First-principles data

* Tl4I3F in Immm: HSE computed band gap E_g 2.22 eV
* Bi4SnS7 in P-3m1: HSE computed band gap E_g 1.07 eV
* Ca2H3Br in P-3m1: r²SCAN computed band gap E_g 2.10 eV
* Li2CeUS4 in P2/m: HSE computed band gap E_g 0.32 eV
* MnP-type NiSi in Pnma, +0.75% uniaxial strain along [010]: HISS computed band gap E_g 0.00 eV [lab value: unstrained NiSi (Pnma): band gap 0 eV (a metal, no gap)]
* DyMg7 in Cmcm: r²SCAN (remark: 4f levels left out) computed band gap E_g 0.00 eV
* Y2CoPd3 in R-3m: HSE computed band gap E_g 0.00 eV
* MgPtNiAl in F-43m, (110) surface, 8.5 Å film: HSE computed band gap E_g 0.00 eV
* PdAuNiSn2 in P3m1: DFT-LDA computed band gap E_g 0.00 eV
* HfTaS2Se2, sheet: WC computed band gap E_g 0.00 eV
* CoCu2In3 in P-3m1: HSE computed band gap E_g 0.00 eV
* Rb2Pb2Te3 in C2/c: r²SCAN+rVV10 computed band gap E_g 0.88 eV